According to PBEsol+D3(BJ), InGaAlAs3 (P3m1) has an electron effective mass of 0.04 m_0. According to DFT (r2SCAN), NiCu5Ga2 (P4/mmm) has an ε_2 at 0.5 eV excluding the intraband (Drude) term of 51, an ε_2 at 0.75 eV excluding the intraband (Drude) term of 17, an ε_2 at 1 eV excluding the intraband (Drude) term of 8.0, an ε_2 at 1.25 eV excluding the intraband (Drude) term of 8.9, an ε_2 at 1.5 eV excluding the intraband (Drude) term of 14 and an ε_2 at 2 eV excluding the intraband (Drude) term of 10. At the hybrid DFT (HSE06) level, SnCu2Mg4Ge (P-6m2, #187) shows a calculated E_g of 0.0 eV. According to r2SCAN+rVV10 with HSE06 band edges, a lithium-for-magnesium substitution (Li(Mg)) in MgCaSrSbAs (Cmc2_1, #36) (under the most favorable growth conditions for the defect) has an E_f(q = 0, E_F = E_VBM) of 1.15 eV and an E_f(q = -1, E_F = E_VBM) of 1.20 eV. According to DFT (r2SCAN), NbFr3F7 (Cm, #8) has a μ_Nb of 0.51 μ_B. According to r2SCAN+rVV10, NbP(101) grown on As2Se3(010) has a d_min (film–substrate) of 2.36 Å and an interfacial dipole energy of -0.28 eV. At the BLYP level, InTi2Hf3 (Cmmm, #65) (at 1.5 GPa) shows an electronic DOS in a window of about ±0.2 eV centered on the Fermi energy of 1.264 states/eV per atom. At the r2SCAN+rVV10 level, PdY3Te2 (C2/m, #12) shows an ε_2 at 3 eV excluding the intraband (Drude) term of 8.6 and an ε_2 at 5 eV excluding the intraband (Drude) term of 11. At the r2SCAN+U level, Ti3UBa4O12 (I4/mmm, #139) shows an E_hull of 30 meV atom⁻¹ and a volumetric mass density of 6.70 g/cm³. At the r2SCAN+rVV10 level, Ga2HfBr4Cl2 (C2/m) shows an E_hull of 61 meV atom⁻¹, an atomization energy per atom of 3.62 eV/atom, a volumetric mass density of 4.39 g/cm³ and a ΔE_f with SOC of -1.253 eV/atom. According to DFT (r2SCAN), In2Ir5B4 (Cm, #8) has a worst-axis resistivity scaling figure of merit ρ_0 × λ of 40.8 ×10⁻¹⁶ Ω m². At the r2SCAN+rVV10 level, Tl2Ag2HfSe4 (C2/m) shows an E_hull of 22 meV atom⁻¹, an atomization energy per atom of 3.88 eV/atom, a volumetric mass density of 8.35 g/cm³ and a ΔE_f with SOC of -0.672 eV/atom. According to DFT (r2SCAN), GaZn2La8 (C2/m, #12) has an elastic constant C44 of 23.2 GPa, an elastic constant C55 of 8.0 GPa, an elastic constant C66 of 18.2 GPa, an elastic constant C15 of -3.7 GPa, an elastic constant C25 of -3.1 GPa and an elastic constant C35 of 2.6 GPa. At the r2SCAN+U level, Na6VF8 (Fm-3m) shows a number of 3d electrons per vanadium atom in filled states of 3.5, a mean energy of the filled vanadium 3d states measured from the valence band edge of -0.85 eV, a number of 2p electrons per fluorine atom in filled states of 5.8 and a mean energy of the filled fluorine 2p states measured from the valence band edge of -5.87 eV. According to r2SCAN+rVV10, C18H13ClN2O2 (P-1) has a m_h at 7° to the (001) plane normal of 2.2 m_0, a hole effective mass at 3° from [1−10] of 3.7 m_0 and a hole effective mass at 6° from [110] of 25 m_0. According to r2SCAN with HSE06 band edges, an arsenic-for-antimony substitution (As(Sb)) in GaPt2Zr2Sb (I-42d, #122) (under the most favorable growth conditions for the defect) has an E_f(q = 0, E_F = E_VBM) of 0.26 eV. According to r2SCAN+rVV10, Hg4TeSeS2 (I-42m) has a ratio of absorption cross-section to particle volume for a small sphere suspended in water at wavelengths of 400 to 700 nm of 11 μm²/μm³ and a ratio of absorption cross-section to particle volume for a small sphere suspended in water at wavelengths of 700 to 1350 nm of 3.1 μm²/μm³. At the DFT (r2SCAN) level, Au3SrBa (Cmcm, #63) shows a mean Bader effective charge Q_B of Ba of 1.38 e, a mean Bader effective charge Q_B of Sr of 1.38 e and a mean Bader effective charge Q_B of Au of -0.92 e. According to DFT (LDA), a lead-for-niobium substitution (Pb(Nb)) in Nb2BaO6 (Pbam, #55) (12.5% Pb substitution) has a calculated largest eigenvalue gap in the neighborhood of the Fermi level of 2.318 eV and a calculated occupied-unoccupied gap of 0.000 eV. As measured, undoped Nb2BaO6 (C2221) has a band gap of 3.77 eV (powder, diffuse reflectance). At the DFT (LDA) level, BiAuKCs (Ama2, #40) shows a heat of formation of -0.4 eV/atom. According to r2SCAN+rVV10, Ag2SbTeSe2 (Cmc2_1, #36) has a silver 4d density of states at the Fermi energy per eV per silver atom of 0.15, an antimony 5s density of states at the Fermi energy per eV per antimony atom of 0.26, an antimony 5p density of states at the Fermi energy per eV per antimony atom of 0.13, a tellurium 5s density of states at the Fermi energy per eV per tellurium atom of 0.006, a tellurium 5p density of states at the Fermi energy per eV per tellurium atom of 0.91 and a selenium 4p density of states at the Fermi energy per eV per selenium atom of 0.50. According to DFT (r2SCAN), Sn2PtPd3La2 (P3m1, #156) has an unscreened Drude plasma energy of 4.79 eV, a lowest of the three principal unscreened plasma energies of 3.63 eV, a ħω of the lowest plasmon of 11.75 eV, a plasmonic quality factor −ε_1/ε_2 at 633 nm of 0.06, a solar absorptance of an opaque sample of 44 % and a visible light transmittance of a 10 nm film of 47 %. At the DFT (r2SCAN) level, Ir4YSi2 (P4_2/mnm, #136) shows an ε_2 at 0.5 eV excluding the intraband (Drude) term of 28, an ε_2 at 0.75 eV excluding the intraband (Drude) term of 22, an ε_2 at 1 eV excluding the intraband (Drude) term of 21, an ε_2 at 1.25 eV excluding the intraband (Drude) term of 20, an ε_2 at 1.5 eV excluding the intraband (Drude) term of 23 and an ε_2 at 2 eV excluding the intraband (Drude) term of 22. At the r2SCAN+U level, Na2CaVO9P2 (Pnma, #62) (for T = 300 K) shows a 100 × F_cubic/F_harmonic at classical thermal displacements of 15, a percent of heat-carrying phonon scattering due to four-phonon processes of 11 and an off-diagonal contribution to lattice thermal conductivity in percent of 28. At the DFT (r2SCAN) level, Ta4GeP (P4/mcc, #124) shows an elastic constant C11 of 376 GPa, an elastic constant C12 of 165 GPa, an elastic constant C13 of 159 GPa, an elastic constant C33 of 317 GPa, an elastic constant C44 of 102 GPa and an elastic constant C66 of 123 GPa. At the r2SCAN+U level, KFe3C4O12 (C2, #5) shows a m_e* (DOS) of 20 m_0, a N_c at 300 K of 2.2e+21 cm⁻³, an E(next same-spin CB) − E(lowest CB) of 0.06 eV, a hole effective mass of 45 m_0, a hole DOS effective mass of 17 m_0 and an effective density of states in the valence band at 300 K of 1.8e+21 cm⁻³. According to DFT (r2SCAN), the MoCu3AsSe3(110) surface (Pma2, #28) has a surface energy γ of 0.5 J/m2. According to DFT (r2SCAN), GaCr2 (I4/mmm, #139) has a mean atomic volume of 14 Å3/atom. According to DFT (r2SCAN), FeScB4 (Pbam, #55) has an EFG tensor eigenvalue V_zz for Sc of -1.00 ×10²¹ V/m², a η of the EFG at Sc of 0.26, a Sc quadrupolar coupling constant C_Q (absolute value) of 5.33 MHz, a highest nuclear quadrupole resonance frequency of scandium of 1.13 MHz, an EFG tensor eigenvalue V_zz for Fe of 3.16 ×10²¹ V/m² and a η of the EFG at Fe of 0.38. According to r2SCAN+U shifted to the HSE06 gap, SrCrSn2F8 (Pmmm) has a direct absorption edge (α = 1 μm⁻¹) of 4.04 eV, a calculated offset of the absorption onset above the band gap of 0.40 eV, a direct absorption edge (α = 10 μm⁻¹) of 5.16 eV, a coefficient of direct absorption for 589 nm light of 0.00 per μm and an ideal solar conversion efficiency of a 0.5 micron thick PV cell without phonon-assisted absorption of 0.1 %. At the DFT (r2SCAN) level, Sn2In2Ag5 (P-1, #2) shows a number of 4d electrons per silver atom in filled states of 9.8, an occupied Ag 4d band centre relative to E_F of -5.11 eV, a number of 5s electrons per indium atom in filled states of 1.4, an occupied In 5s band centre relative to E_F of -5.32 eV, a number of 5p electrons per indium atom in filled states of 2.2 and an occupied In 5p band centre relative to E_F of -3.68 eV. At the PET-MAD-S 1.6 (machine-learned potential) level, AlPd2Si (P2_1/c, #14) shows a VRH shear modulus G of 60.88 GPa, an aggregate Young's modulus Y (VRH) of 159.4 GPa, a Poisson's ratio from the Hill-averaged bulk and shear moduli of 0.309, a polycrystalline longitudinal elastic wave velocity v_l of 5.465 km s⁻¹, a polycrystalline shear wave velocity of 2.874 km s⁻¹ and a Debye temperature from elastic constants of 387.2 K.